Calculated properties

| compound | symmetry | system | observed | method | remark | result |
|---|---|---|---|---|---|---|
| monoclinic O23Si12 | C2 | - | - | r²SCAN | - | total magnetic moment per atom 0.00 μ_B/atom |
| scheelite-type GeHfO4 | - | - | volume 10.34 Å³/atom (diffraction) | HSEsol | - | volume 10.1 A^3/atom |
| La4Ir2I3 | P-3m1 | - | - | vdW-DF3-opt2 | - | volume 32.8 A^3/atom |
| F-43m ZnTe(110) on I-42d CuGaSe2(101) | - | - | - | r²SCAN+rVV10 with HSE06 band edges | - | VBO (ZnTe − CuGaSe2) 0.0398 eV; CBO (ZnTe − CuGaSe2) 0.710 eV |
| rutile (O2Ti) | - | vanadium incorporated on the Ti sublattice, growth conditions giving the lowest defect formation energy | - | r²SCAN with HSE06 band edges | - | formation energy at the VBM for charge state -1 2.49 eV; formation energy at the VBM for charge state -2 5.35 eV |
| chalcopyrite AlCuS2 | - | - | - | r²SCAN | - | thermal pressure coefficient along the a axis at room temperature 2.2 MPa/K; b-axis thermal pressure coefficient at room temperature 2.2 MPa/K; thermal pressure coefficient along the c axis at room temperature 2.0 MPa/K |
| K2PuTiTe4 | P2/m | - | - | r²SCAN+rVV10 | - | total magnetic moment per atom 0.75 μ_B/atom |
| orthorhombic AsCa2MgP | Cmc21 | - | - | r²SCAN | signs depend on the cell's orientation | nonlinear optical coefficient d32 -7.35 pm/V; nonlinear optical coefficient d31 2.64 pm/V; nonlinear optical coefficient d33 -0.73 pm/V |
| monoclinic Bi2O5Sr2 | P21/c | - | - | r²SCAN | - | theoretical Eg (direct) 2.60 eV; theoretical electronic band gap Eg with SOC included 2.36 eV |
| monoclinic As2GaIn3N2 | Cm | - | - | HSE | - | volume 19.8 A^3/atom |
| monoclinic Cu2F9InRb3 | C2/m | - | - | r²SCAN+U | - | volume 15.1 A^3/atom |
| orthorhombic Co14FeMn | Cmmm | - | - | r²SCAN + SOC | - | spin magnetization 2.17 T |